Calculations on Tl3B3Se10 (P-1) with r2SCAN yield a formation energy from the elements of -0.29 eV per atom.

Calculations on orthorhombic Mo<sub>2</sub>RuAl (#71) with HSE06 yield a formation energy from the elements of -0.36 eV per atom.

Calculations on cubic K<sub>4</sub>(O<sub>2</sub>)<sub>6</sub>Cl (#204) with r2SCAN yield a formation energy from the elements of -0.72 eV per atom.

With r2SCAN, we obtain for monoclinic LiPSe<sub>2</sub> (#9) a formation energy from the elements of -0.60 eV per atom.

Calculations on cubic Zr<sub>2</sub>MnRh (#225) with r2SCAN yield a formation energy from the elements of -0.37 eV per atom.

With SevenNet-l3i5 (machine-learned potential), we obtain for CuRb$_{2}$KO$_{2}$ (I4/mmm) a formation energy from the elements of -0.99 eV per atom.

With r2SCAN, we obtain for tetragonal Y<sub>2</sub>VPd<sub>9</sub> (#123) a formation energy from the elements of -0.67 eV per atom.

With r2SCAN, we obtain for rhombohedral La<sub>2</sub>Fe<sub>11</sub>Ir<sub>6</sub> (#166) a formation energy from the elements of -0.14 eV per atom.

Calculations on rhombohedral TaPdS<sub>2</sub> (#166) with PBEsol yield a formation energy from the elements of -0.79 eV per atom.

Calculations on zinc-blende MgSe (F-43m) with MACE-MPA-0+D3(BJ) (machine-learned potential) yield a formation energy from the elements of -1.25 eV per atom. In experiments on MgSe (Fm-3m), the formation enthalpy is -293 kJ/mol (powder, tabulated experimental enthalpy).

With HSE06, we obtain for monoclinic Mg<sub>2</sub>GaAl<sub>2</sub> (#10) (remark: doubtful: it includes the strain energy of another functional's geometry) a formation energy from the elements of -0.02 eV per atom.

With r2SCAN, we obtain for MnPtCu4 (C2/m) a formation energy from the elements of -0.16 eV per atom.

With r2SCAN, we obtain for orthorhombic HfNiSi<sub>2</sub> (#31) a formation energy from the elements of -0.57 eV per atom.

Calculations on orthorhombic Sc<sub>3</sub>SiSe<sub>2</sub> (#71) with r2SCAN yield a formation energy from the elements of -1.54 eV per atom.

Calculations on triclinic CuHgInTe<sub>2</sub>S (#1) with PBEsol yield a formation energy from the elements of -0.25 eV per atom.

Calculations on Pt$_{6}$IrFe (I4/mmm) with rMS-RPBEl yield a formation energy from the elements of -0.13 eV per atom.